| crystal | space group | system | functional | remark | result | expt. |
|---|---|---|---|---|---|---|
| LaTaN2O | Fmmm | +1.5% (100) biaxial strain | HSE06 | - | mean atomic volume 13.3 Å³/atom | - |
| Ni2VSn | C2/m | - | r2SCAN | - | highest spin moment in any atom-centred sphere 1.59 μB | - |
| Mn3Co4Si | I4/mmm | - | r2SCAN | metallic, and in good metals electrons carry most of the heat | Pugh's ratio B/G 1.73; speed of longitudinal sound waves 6.99 km s⁻¹; shear sound velocity 3.99 km s⁻¹; average acoustic velocity 4.44 km s⁻¹; characteristic Debye temperature Θ 591 K; glass limit of κ_lat 1.7 W/(m K) | - |
| BiSb3Te6 | P21/m | - | HSE06 | - | theoretical smallest direct gap 0.86 eV; theoretical fundamental gap including spin–orbit effects 0.18 eV; theoretical Eg^dir (with SOC) 0.32 eV | BiSb3Te6 (alloy, R-3m): band gap 0.17 eV (FTIR absorption edge) |
| ZrTiMn2Co2Ga2 | P-4m2 | SL with (m, n) = (2, 2) | r2SCAN | doubtful | density of states within about 0.4 eV of the Fermi energy 0.772 states/eV per atom; spin polarization around the Fermi energy -32.08 %; highest spin magnetic moment among all atomic sites 3.552 μB | - |
| Mg2Ag3In | C2/c | - | r2SCAN | - | Ag 4d partial density of states at the Fermi level per eV per Ag atom 0.033; In 5s partial density of states at the Fermi level per eV per In atom 0.092; In 5p partial density of states at the Fermi level per eV per In atom 0.35 | - |
| PbTe (100) [Fm-3m]/Ca2SnO4 (010) [Pbam] interface | - | - | r2SCAN+rVV10 with HSE06 band edges | - | Ev(PbTe) - Ev(Ca2SnO4) 3.14 eV; Ec(PbTe) - Ec(Ca2SnO4) -0.953 eV | - |
| Mg4RhPtSn2 | P-6m2 | - | r2SCAN | - | electronic DOS at the Fermi energy 0.16 per eV per atom | - |